{"compound": "Ho3GaO6", "space_group": "Cmc2_1", "method": "r2SCAN", "mean electron effective mass [electron masses]": 0.46}
{"compound": "Ni7Ge2Si", "space_group": "I4/mmm", "method": "r2SCAN", "electrons per atom (filled shells, Si 3p)": 3.1, "band centre from the Fermi level (filled shells, Si 3p) [eV]": -4.95}
{"compound": "ordered Mo0.5W1.5CoNi4Cu", "space_group": "I4/mmm", "method": "PBEsol", "volume [Å³ per atom]": 11.7}
{"compound": "CaMnSe2", "space_group": "P-3m1", "method": "r2SCAN", "nearest neighbours (Mn–Se) [Å]": 2.76, "nearest neighbours (Ca–Se) [Å]": 2.94}
{"compound": "Hg2NpBr4", "space_group": "P-1", "method": "r²SCAN+U", "magnetisation [T]": 0.19}
{"compound": "RbAuTe", "space_group": "Pmma", "method": "r²SCAN+rVV10 and r²SCAN", "electron Frohlich coupling": 1.53, "electron polaron binding [meV]": 18, "electron polaron mass [m_e]": 0.63, "hole Frohlich coupling": 1.48, "hole polaron binding [meV]": 17, "hole polaron mass [m_e]": 0.84}
{"compound": "La6ZnSi2", "space_group": "Immm", "method": "r2SCAN", "permittivity at 633 nm (ε1)": -3.6, "permittivity at 633 nm (ε2)": 22}
{"compound": "CsGeTlCl6", "space_group": "P312", "method": "evGW@r²SCAN", "computed band gap [eV]": 4.16}
{"compound": "ordered Mn2In0.5Ga0.5C", "space_group": "P-6m2", "method": "r2SCAN", "field gradient Vzz (In) [×10²¹ V/m²]": -13.3, "field gradient's asymmetry (In)": 0.00, "quadrupole coupling size (In) [MHz]": 248, "highest NQR line (In) [MHz]": 41.4, "field gradient Vzz (Ga) [×10²¹ V/m²]": -10.0, "field gradient's asymmetry (Ga)": 0.00}
{"compound": "Al0.5Ga0.5N/Al0.3125Ga0.6875N on GaN(0001)", "method": "HSE06 + spin-orbit coupling", "remark": "this method failed a lab check: barrier for holes", "hole barrier from the first layer into the second [eV]": -0.099}
{"compound": "1T-PtS2", "space_group": "P-3m1", "system": "+2% biaxial strain in the (10-10) plane", "method": "rVV10", "volume [Å³ per atom]": 19.5, "expt.": "unstrained PtS2 (P-3m1): volume 18.26 Å³/atom (diffraction)"}
{"compound": "La2Pt4Ge3P", "space_group": "Pm", "method": "r2SCAN", "plasma frequency [eV]": 4.43, "rms Fermi velocity [×10⁵ m/s]": 5.35, "resistivity times mean free path [×10⁻¹⁶ Ω m²]": 14.1, "lowest plasma frequency [eV]": 3.17, "highest plasma frequency [eV]": 4.97, "resistivity times mean free path along best axis [×10⁻¹⁶ Ω m²]": 11.6}
{"compound": "tetragonal SrCuO2", "system": "shear strain of +2.25% between the [110] and [001] directions", "method": "r²SCAN+rVV10", "density of states within about 0.2 eV of the Fermi level [states/eV per atom]": 0.173, "mean Fermi velocity [10⁵ m/s]": 6.950}
{"compound": "IrCu2Al4", "space_group": "Cmmm", "method": "PET-OMat-S (machine-learned potential)", "lowest optical phonon at the zone centre (negative if imaginary) [cm⁻¹]": 97.30}
{"compound": "CCl3F", "space_group": "Pbca", "method": "r²SCAN+rVV10", "electrons per atom (filled shells, C 2p)": 1.6, "band centre from the valence band top (filled shells, C 2p) [eV]": -6.18, "electrons per atom (filled shells, Cl 3p)": 5.0, "band centre from the valence band top (filled shells, Cl 3p) [eV]": -1.72, "electrons per atom (filled shells, F 2p)": 5.3, "band centre from the valence band top (filled shells, F 2p) [eV]": -5.09}
{"compound": "Ni2Pt3O8", "space_group": "C2/m", "method": "r²SCAN+U", "mean spins with what they induce (Ni) [μB]": 2}